{"formula": "BiFeO3", "sg": "C2/c", "case": "at 300 K", "xc": "r2SCAN+U", "phononic part of the thermal conductivity for heat flow along the crystallographic a axis [W/m·K]": 2.0, "lattice thermal conductivity along the b axis [W/m·K]": 1.7, "lattice thermal conductivity along the c axis [W/m·K]": 1.9, "lab value": "BiFeO3 (R3c): thermal conductivity = 2.17 W/(m K) (295 K, optothermal Raman thermometry)"}
{"formula": "BaGeSiS₄", "sg": "No. 11", "case": "temperature: 600 K", "xc": "r2SCAN+rVV10", "lattice thermal conductivity [W/m·K]": 1.1, "isotope-pure lattice thermal conductivity (LTC) [W/m·K]": 1.1, "lattice thermal conductivity at a grain size of 100 nm [W/m·K]": 0.88, "thermal diffusivity α (lattice only) [mm²/s]": 0.67, "constant-volume volumetric heat capacity ρc_v [MJ/(m³ K)]": 1.57, "anharmonic linewidth/frequency (heat-capacity-weighted, %)": 6.2}
{"formula": "manganic fluoride (MnF₃)", "sg": "No. 15", "case": "temperature: 300 K", "xc": "r2SCAN+U", "phononic part of the thermal conductivity for heat flow along the crystallographic a axis [W/m·K]": 4.6, "lattice thermal conductivity along the b axis [W/m·K]": 3.3, "lattice thermal conductivity along the c axis [W/m·K]": 5.1}
{"formula": "MgZrPd₂Sb₂", "sg": "No. 122", "case": "temperature: 300 K", "xc": "DFT (r2SCAN)", "lattice thermal conductivity [W/m·K]": 8.0, "isotope-pure lattice thermal conductivity (LTC) [W/m·K]": 8.1, "lattice thermal conductivity at a grain size of 100 nm [W/m·K]": 4.4, "thermal diffusivity α (lattice only) [mm²/s]": 4.3, "constant-volume volumetric heat capacity ρc_v [MJ/(m³ K)]": 1.86, "anharmonic linewidth/frequency (heat-capacity-weighted, %)": 0.69}
{"formula": "GeSi₇O₁₆", "sg": "No. 152", "case": "temperature: 300 K", "xc": "DFT (r2SCAN)", "lattice thermal conductivity [W/m·K]": 3.6, "isotope-pure lattice thermal conductivity (LTC) [W/m·K]": 3.6, "lattice thermal conductivity at a grain size of 100 nm [W/m·K]": 2.9, "thermal diffusivity α (lattice only) [mm²/s]": 1.8, "constant-volume volumetric heat capacity ρc_v [MJ/(m³ K)]": 1.97, "anharmonic linewidth/frequency (heat-capacity-weighted, %)": 1.7}
{"formula": "TiV₃O₈", "sg": "No. 1", "case": "temperature: 300 K", "xc": "r2SCAN+U", "lattice thermal conductivity [W/m·K]": 7.9, "isotope-pure lattice thermal conductivity (LTC) [W/m·K]": 7.9, "lattice thermal conductivity at a grain size of 100 nm [W/m·K]": 5.4, "thermal diffusivity α (lattice only) [mm²/s]": 3.0, "constant-volume volumetric heat capacity ρc_v [MJ/(m³ K)]": 2.62, "anharmonic linewidth/frequency (heat-capacity-weighted, %)": 1.7}
{"formula": "caesium tetrachloropalladate(II) (Cs₂PdCl₄)", "sg": "No. 123", "case": "temperature: 300 K", "xc": "r2SCAN+rVV10", "lattice thermal conductivity [W/m·K]": 0.77, "isotope-pure lattice thermal conductivity (LTC) [W/m·K]": 0.77, "lattice thermal conductivity at a grain size of 100 nm [W/m·K]": 0.62, "thermal diffusivity α (lattice only) [mm²/s]": 0.70, "constant-volume volumetric heat capacity ρc_v [MJ/(m³ K)]": 1.10, "anharmonic linewidth/frequency (heat-capacity-weighted, %)": 6.2}
{"formula": "EuCuTeO₆", "sg": "No. 163", "case": "temperature: 600 K", "xc": "DFT (r2SCAN)", "lattice thermal conductivity [W/m·K]": 4.6, "isotope-pure lattice thermal conductivity (LTC) [W/m·K]": 4.6, "lattice thermal conductivity at a grain size of 100 nm [W/m·K]": 3.6, "thermal diffusivity α (lattice only) [mm²/s]": 1.5, "constant-volume volumetric heat capacity ρc_v [MJ/(m³ K)]": 3.04, "anharmonic linewidth/frequency (heat-capacity-weighted, %)": 2.2}
{"formula": "Mg₄NiO₅", "sg": "No. 12", "case": "temperature: 300 K", "xc": "r2SCAN+U", "phononic part of the thermal conductivity for heat flow along the crystallographic a axis [W/m·K]": 25, "lattice thermal conductivity along the b axis [W/m·K]": 32, "lattice thermal conductivity along the c axis [W/m·K]": 22}
{"formula": "ZnScAlO₄", "sg": "No. 74", "case": "temperature: 600 K", "xc": "DFT (r2SCAN)", "lattice thermal conductivity [W/m·K]": 7.0, "isotope-pure lattice thermal conductivity (LTC) [W/m·K]": 7.0, "lattice thermal conductivity at a grain size of 100 nm [W/m·K]": 4.9, "thermal diffusivity α (lattice only) [mm²/s]": 2.0, "constant-volume volumetric heat capacity ρc_v [MJ/(m³ K)]": 3.57, "anharmonic linewidth/frequency (heat-capacity-weighted, %)": 3.9}
{"formula": "Sr₅Ga₆O₁₄", "sg": "No. 14", "case": "temperature: 600 K", "xc": "DFT (r2SCAN)", "lattice thermal conductivity [W/m·K]": 1.1, "isotope-pure lattice thermal conductivity (LTC) [W/m·K]": 1.1, "lattice thermal conductivity at a grain size of 100 nm [W/m·K]": 1.0, "thermal diffusivity α (lattice only) [mm²/s]": 0.41, "constant-volume volumetric heat capacity ρc_v [MJ/(m³ K)]": 2.66, "anharmonic linewidth/frequency (heat-capacity-weighted, %)": 7.1}
{"formula": "half-Heusler YAuSn", "case": "temperature: 300 K", "xc": "DFT (r2SCAN)", "lattice thermal conductivity [W/m·K]": 5.7, "isotope-pure lattice thermal conductivity (LTC) [W/m·K]": 5.7, "lattice thermal conductivity at a grain size of 100 nm [W/m·K]": 2.9, "thermal diffusivity α (lattice only) [mm²/s]": 3.6, "constant-volume volumetric heat capacity ρc_v [MJ/(m³ K)]": 1.60, "anharmonic linewidth/frequency (heat-capacity-weighted, %)": 0.97}